At the r²SCAN level, the (111) face of Fe3Pt (Pm-3n) shows a work function φ of 4.26 eV.
According to r²SCAN, Ca8ZnSn2 (C2/m) has a compression modulus of 26 GPa.
At the r²SCAN level, Ti2O (Cmcm) shows a Ti 3d PDOS per atom integrated over occupied states of 2.8, an occupied Ti 3d band centre relative to EF of -2.09 eV, an O 2p PDOS per atom integrated over occupied states of 5.0 and an occupied O 2p band centre relative to EF of -7.49 eV.
According to r2SCAN+U, CrTiAsO6 (P-31c) (at 300 K) has a cubic anharmonic force as a percentage of the harmonic force at classical thermal displacements of 12, a percent of heat-carrying phonon scattering due to four-phonon processes of 3 and a coherences' conductivity κC as a percentage of total lattice thermal conductivity of 3.
At the r²SCAN level, Bi6O5F8 (P1) shows a C44 of 33.6 GPa, a C55 of 42.1 GPa, a C66 of 34.1 GPa, a C14 of -7.5 GPa, a C15 of -7.2 GPa and a C16 of -1.8 GPa.
At the PET-OMAD-S (machine-learned potential) level, CaZrP2 (R-3m) shows a ΔEf of -1.33 eV per atom.
At the r²SCAN level, HgSc(CO3)2 (P-1) shows an O 2p PDOS per atom integrated over occupied states of 4.8 and an O 2p-band center vs. VBM (occupied states) of -3.54 eV.
According to r²SCAN, Pd8Bi2As (P4/mmm) has an average Bader volume of Pd of 16.9 Å³, an average Bader volume of Bi of 19.2 Å³ and an average Bader volume of As of 14.4 Å³.
At the r²SCAN level, the (10-1) face of Ti5VC3 (C2/m) shows a work function φ of 3.48 eV.
According to r²SCAN, LaSiP3 (P21/c) (at 300 K) has a cubic anharmonic force as a percentage of the harmonic force at classical thermal displacements of 17, a percent of heat-carrying phonon scattering due to four-phonon processes of 5 and a coherences' conductivity κC as a percentage of total lattice thermal conductivity of 3.
At the HSE06 level, KTlOsF6 (C2) shows a calculated direct band gap of 2.32 eV.
At the r²SCAN level, PtCrSnO6 (P42nm) (remark: without LO-TO splitting) shows a highest phonon wavenumber at q = 0 (without LO–TO splitting) of 764 cm⁻¹.
According to HSE06, ZnTl2SiSe4 (I-42m) has a ρ of 6.375 g/cm³, a nearest-neighbor distance averaged over all atoms of 2.551 Å, a lattice parameter a of 8.142 Å, a cell parameter along the c axis of 6.428 Å and an average Zn-site bond length (4 nearest neighbors) of 2.511 Å.
According to r2SCAN+rVV10 with HSE06 band edges, vanadium replacing zinc in ordered ZnTe0.5Se0.5 (P3m1) (site 1b at 1/3 2/3 0.47, in the growth that favours it most) has a charge-state +2 formation energy (EF at the VB maximum) of 1.28 eV, a charge-state +1 formation energy (EF at the VB maximum) of 0.66 eV, a charge-state 0 formation energy (EF at the VB maximum) of 1.34 eV and a charge-state -1 formation energy (EF at the VB maximum) of 3.52 eV.
According to r2SCAN + SOC, C14H12Fe2N2O6 (P2_1/c) has a spin-splitting energy ΔE (VB) of 0.00 meV, a k-linear spin-splitting coefficient of the valence band of 0.00 eV Å, a spin-orbit-induced spin splitting in the conduction band of 0.00 meV and a spin-splitting parameter α of the conduction band of 0.00 eV Å.
According to r²SCAN, Li3ScF6 (P-3c1) has an E above hull of 9 meV atom⁻¹, an E_coh of 5.01 eV per atom and a ρ of 2.89 g/cm³.
According to r2SCAN+rVV10 with HSE06 band edges, the potassium vacancy in K3Na2SnP3 (Cmce) (site 16g at 0.17 0.23 0.82) (remark: further charges may be stable) has an unpaired electron number in the q = 0 state of 1 and an unpaired electron number in the q = -1 state of 0.00.
According to r2SCAN+rVV10 shifted to the HSE06 gap, BaZrH2Cl8 (P-1) has a refractive index at 589 nm for light polarized at 32° to a of 1.75, a n (λ = 589 nm, E at 27° to b) of 1.79 and a principal refractive index at 589 nm (axis inclined 19° to c) of 1.88.
According to diffusion Monte Carlo on cohesion (with LDA's fixed nodes), Be3ScN3 (P6_3/mmc) has an E_coh (DMC) of 5.49 eV per atom.
According to r²SCAN, Hf2Rh2BiAs (Pm) has an E above hull of 32 meV atom⁻¹, an E_coh of 5.67 eV per atom, a ρ of 11.69 g/cm³ and an E_form (SOC) of -0.850 eV per atom.
As measured, RbSb (P212121) has a volume of 42.17 Å³/atom (diffraction). According to HSE06, RbSb (P2_12_12_1) has a volume per atom of 43.9 Å^3/atom.
In experiments on HfSe2 (P-3m1), the band gap is 1.13 eV (1T octahedral layered). At the r2SCAN+rVV10 level, 1T-HfSe2 (P-3m1) shows a calculated electronic band gap of 0.81 eV.
According to r2SCAN+U, RbRa2Fe2F9 (P1) has a ΔEf of -3.29 eV per atom.
According to r²SCAN, Ga3NPAs (P3m1) (at 5 GPa) has a DOS within ~0.2 eV of EF of 0.062 states/eV per atom.